Computed values

Compound, Space group, Case, Functional, Remark, Result, experiment
La6InSe8, Fm-3m, -, r2SCAN, without LO-TO splitting, highest zone-center phonon frequency 178 cm⁻¹, -
rhombohedral K4MnF6 (potassium manganese fluoride), "R-3c, no. 167", -, r²SCAN+U shifted to the HSE06 gap, -, onset of direct absorption at 1 per μm 7.07 eV; calculated onset above band gap 2.13 eV; onset of direct absorption at 10 per μm 8.60 eV; direct absorption at 589 nm 0.00 per μm; efficiency of an ideal solar cell 0.5 μm thick by direct absorption 0.0 %, -
ilmenite-type MgSnO3, R-3, -, r2SCAN, -, calculated least direct gap 3.74 eV, -
C12H19NOZn, P-1, -, r²SCAN+rVV10, -, elastic constant (C11) 15.2 GPa; elastic constant (C12) 8.4 GPa; elastic constant (C13) 11.5 GPa; elastic constant (C22) 21.1 GPa; elastic constant (C23) 5.9 GPa; elastic constant (C33) 22.6 GPa, -
rhombohedral antimony triiodide, "R-3, no. 148", "missing antimony atom, chemical potential limit: equilibrium with host decomposition phases", r²SCAN+rVV10 with HSE06 band edges, further charges may be stable, formation energy with Fermi level at valence band top (charge +1) 2.28 eV; formation energy with Fermi level at valence band top (charge 0) 2.86 eV; formation energy with Fermi level at valence band top (charge -1) 3.36 eV; formation energy with Fermi level at valence band top (charge -2) 3.85 eV; formation energy with Fermi level at valence band top (charge -3) 4.67 eV, -
monoclinic InTiS2 (indium titanium sulfide), "C2/m, no. 12", -, r2SCAN, -, interband ε2 (3 eV) 6.7; interband ε2 (5 eV) 8.5, -
monoclinic C6H8ClNO3, "P2_1/c, no. 14", -, r²SCAN with spin–orbit coupling, -, valence spin splitting 0.00 meV; valence spin splitting coefficient α 0.00 eV Å; conduction spin splitting 0.00 meV; conduction spin splitting coefficient α 0.00 eV Å, -
antiperovskite Fe3CuN, -, -, r2SCAN, -, shear modulus 40 GPa, -
C11H17ClO2, P-1, -, r²SCAN+rVV10 shifted to the HSE06 gap, -, refractive index at long wavelengths 1.65; electronic permittivity 2.72; refractive index at 589 nm 1.67; birefringence at long wavelengths 0.121; birefringence at 589 nm 0.135; Abbe number 49, -
C7H4BrNS, P21, at 1.5 GPa, evGW0@r²SCAN, -, calculated band gap 4.53 eV, -
PdSn4S3, Pm, -, r²SCAN+rVV10, -, plasma frequency 3.34 eV; rms Fermi velocity 7.98 ×10⁵ m/s; resistivity times mean free path 36.8 ×10⁻¹⁶ Ω m²; lowest plasma frequency 0.90 eV; highest plasma frequency 4.16 eV; resistivity times mean free path along best axis 24.4 ×10⁻¹⁶ Ω m², -
amorphous La0.49Hf0.31Al0.2O1.66, -, -, r²SCAN+rVV10, a learned potential made the glass, density 6.72 g/cm³, -
CaMo0.75Mn0.25O3, Pnma, random alloy, r²SCAN+U, -, mixing energy -19.3 meV/atom; interaction parameter -0.514 eV per shared site; density 4.86 g/cm³; volume above Vegard's law 2.9 %, -
orthorhombic Y2GeNbN5, "Cmc2_1, no. 36", -, r2SCAN, -, distance to the next valence band 0.08 eV, -
tetragonal Ba2MgWO6 (barium magnesium tungstate), "P4/mmm, no. 123", "ordered, space group P4/mmm, 33% unlike pairs", TM, -, volume 13.5 Å³ per atom, Ba2MgWO6 (Fm-3m): volume = 13.32 Å³/atom (diffraction)
tetragonal ordered YNi2Sb0.5As1.5, "P-4m2, no. 115", -, r2SCAN, -, field gradient Vzz (Y) 1.84 ×10²¹ V/m²; field gradient's asymmetry (Y) 0.42; field gradient Vzz (Sb) -18.7 ×10²¹ V/m²; field gradient's asymmetry (Sb) 0.00; quadrupole coupling size (Sb) 245 MHz; highest NQR line (Sb) 73.5 MHz, -
AgIn3P2Te2, P-4m2, -, r²SCAN+rVV10, -, lattice thermal conductivity along a at 300 K by the Boltzmann equation in r2SCAN 2.46 W/(m K); lattice thermal conductivity along b at 300 K by the Boltzmann equation in r2SCAN 2.46 W/(m K); lattice thermal conductivity along c at 300 K by the Boltzmann equation in r2SCAN 0.99 W/(m K); free path beyond which half of the heat is carried at 300 K by the Boltzmann equation in r2SCAN 14.7 nm; mean lattice thermal conductivity with one isotope of each element at 300 K by the Boltzmann equation in r2SCAN 1.98 W/(m K); share of the heat-carrying phonons' scattering that is by four-phonon collisions at 300 K by the Boltzmann equation in r2SCAN 31.4 %, -
tetragonal Mg-Ni-Sn compound MgNi4Sn6, "I-42m, no. 121", -, r2SCAN, -, mean Bader basin volume (Mg) 7.3 Å³; mean Bader basin volume (Ni) 15.1 Å³; mean Bader basin volume (Sn) 23.7 Å³, -
orthorhombic CaBiMgO4 (calcium bismuth magnesium oxide), "Imma, no. 74", -, r2SCAN, -, interband ε2 (3 eV) 0.74; interband ε2 (5 eV) 1.3, -
tetragonal Fr-Pb-Sn compound FrPbSn, "P4/nmm, no. 129", -, r2SCAN, -, field gradient Vzz (Fr) -2.00 ×10²¹ V/m²; field gradient's asymmetry (Fr) 0.00; field gradient Vzz (Pb) -14.0 ×10²¹ V/m²; field gradient's asymmetry (Pb) 0.00; field gradient Vzz (Sn) -10.4 ×10²¹ V/m²; field gradient's asymmetry (Sn) 0.00, -
cubic diamond (carbon), -, magnesium at a substitutional site complexed with phosphorus at a substitutional site, HSE06, -, transition level above valence band (+1/0) 2.19 eV; transition level below conduction band (+1/0) 3.11 eV; transition level above valence band (0/-1) 3.00 eV; transition level below conduction band (0/-1) 2.31 eV, -
hexagonal InAlO3 (indium aluminum oxide), "P6_3/mmc, no. 194", "substitutional fluorine impurity at the oxygen site, 4f site at (1/3, 2/3, 0.09), at the chemical potential limit minimizing the defect formation energy", r²SCAN with HSE06 band edges, -, formation energy with Fermi level at valence band top (charge +1) -2.43 eV; formation energy with Fermi level at valence band top (charge 0) 1.58 eV, -
orthorhombic Y-Ti-Pt-In compound Y2TiPt2In3, "Amm2, no. 38", -, r2SCAN, -, states at the Fermi level per eV per atom of its element (Y 4d) 0.52; states at the Fermi level per eV per atom of its element (Ti 3d) 1.21; states at the Fermi level per eV per atom of its element (Pt 5d) 0.17; states at the Fermi level per eV per atom of its element (In 5s) 0.033; states at the Fermi level per eV per atom of its element (In 5p) 0.30, -
K2BaMnV2O8, P-3m1, -, r²SCAN+U, -, magnetisation 0.28 T, -
trigonal RbPu2Br6 (rubidium plutonium bromide), "P-31m, no. 162", -, r²SCAN+rVV10, -, bulk over shear modulus 3.38; longitudinal sound speed 1.99 km/s; transverse sound speed 0.92 km/s; mean sound speed 1.03 km/s; Debye temperature 91 K; minimum lattice thermal conductivity 0.18 W/(m K), -
tetragonal Zn4MnTe4Se(210) slab, "I-4, no. 82", -, r2SCAN, -, surface energy 0.34 J/m², -
rhombohedral Fr2TlVF6 (francium thallium vanadium fluoride), "R-3m, no. 166", -, HSE06, -, calculated least direct gap 3.70 eV; calculated band gap with spin-orbit coupling 3.67 eV, -
"interface of In0.4375Al0.5625As0.125P0.875 with AlGaAs (Al fraction 0.625), strained to GaAs (001)", -, -, HSE06 with spin–orbit coupling, -, electron barrier from the first layer into the second 0.196 eV; hole barrier from the first layer into the second -0.352 eV; calculated first layer's gap 2.110 eV; calculated second layer's gap 1.955 eV, -
monoclinic Ni-Cu-Sn compound NiCu2Sn4, "C2/m, no. 12", -, r2SCAN, "metallic, and in good metals electrons carry most of the heat", bulk over shear modulus 2.14; longitudinal sound speed 4.21 km/s; transverse sound speed 2.26 km/s; mean sound speed 2.52 km/s; Debye temperature 282 K; minimum lattice thermal conductivity 0.68 W/(m K), -
orthorhombic Sc4C2Sb, "Cmcm, no. 63", -, r2SCAN, -, net magnetic moment 0.00 μB per atom, -
tetragonal VW2B2 (vanadium tungsten boride), "P4/mbm, no. 127", -, r2SCAN, -, formation energy -0.56 eV per atom, -
trigonal PdSb2O6, "P321, no. 150", -, HSE06, -, calculated least direct gap 0.32 eV, -